DFT-PBEsol run on purple plague (AuAl2), (110) biaxial strain, ε = +1.6% (remark: without LO-TO splitting) finished: highest phonon wavenumber at q = 0 (without LO–TO splitting) = 260 1/cm
DFT-PBEsol run on In2AlN2As (I-4m2, #119) (remark: without LO-TO splitting) finished: highest phonon wavenumber at q = 0 (without LO–TO splitting) = 549 1/cm
PET-OMat-S (machine-learned potential) run on ordered AlAs0.5Sb0.5 (P-4m2, #115) (remark: without LO-TO splitting) finished: highest phonon wavenumber at q = 0 (without LO–TO splitting) = 349 1/cm
Stillinger-Weber (force field) run on CdHgZn3S5 (R3m) (remark: without LO-TO splitting) finished: highest phonon wavenumber at q = 0 (without LO–TO splitting) = 453 1/cm
DFT-PBEsol run on chalcopyrite LiGaTe2 (remark: without LO-TO splitting) finished: highest phonon wavenumber at q = 0 (without LO–TO splitting) = 321 1/cm; vs measured: highest zone-centre phonon = 340 cm⁻¹ (Raman and infrared spectra)
PET-OMAD-S (machine-learned potential) run on hexagonal La2O3 (remark: doubtful: it relaxed to a cell whose proportions differ from the given one's by over 8%; without LO-TO splitting) finished: highest phonon wavenumber at q = 0 (without LO–TO splitting) = 355 1/cm; vs measured: highest zone-centre phonon = 408 cm⁻¹ (single crystal, Raman spectroscopy)
r2SCAN+D3(BJ) run on KCuTe (P4/nmm, #129) (remark: without LO-TO splitting) finished: highest phonon wavenumber at q = 0 (without LO–TO splitting) = 155 1/cm
DFT-r2SCAN run on Ru2CuNi (P3m1, #156) (remark: without LO-TO splitting) finished: highest phonon wavenumber at q = 0 (without LO–TO splitting) = 280 1/cm
MACE-MPA-0 (machine-learned potential) run on TiVB2 (P4/mmm, #123), using the TiVC2 cell parameters (remark: without LO-TO splitting) finished: highest phonon wavenumber at q = 0 (without LO–TO splitting) = 795 1/cm
DFT-r2SCAN run on B2 YZn (Pm-3m, #221), ε_[001] = +1.5%, uniaxial (remark: without LO-TO splitting) finished: highest phonon wavenumber at q = 0 (without LO–TO splitting) = 147 1/cm
DFT-PBE run on rock-salt RbCl (Fm-3m) (remark: without LO-TO splitting) finished: highest phonon wavenumber at q = 0 (without LO–TO splitting) = 103 1/cm; vs measured: RbCl (Fm-3m): highest zone-centre phonon = 118 cm⁻¹ (film, far-infrared transmission)
DFT (LDA) run on hcp Mg (remark: without LO-TO splitting) finished: highest phonon wavenumber at q = 0 (without LO–TO splitting) = 258 1/cm; vs measured: highest zone-centre phonon = 241 cm⁻¹ (hcp, 290 K, Γ3+ mode, from force-constant fit to measured phonon data)
r2SCAN+rVV10 run on LiRaBr3 (Pm-3m, #221) (remark: without LO-TO splitting) finished: highest phonon wavenumber at q = 0 (without LO–TO splitting) = 276 1/cm
DFT-r2SCAN run on NaTlAg2Cl4 (Pmmm, #47) (remark: without LO-TO splitting) finished: highest phonon wavenumber at q = 0 (without LO–TO splitting) = 230 1/cm
PET-OMAD-S (machine-learned potential) run on CuAu-type In0.5Ga0.5As (remark: without LO-TO splitting) finished: highest phonon wavenumber at q = 0 (without LO–TO splitting) = 236 1/cm
DFT (LDA) run on TiSiCN (P4/mmm, #123) (remark: without LO-TO splitting) finished: highest phonon wavenumber at q = 0 (without LO–TO splitting) = 655 1/cm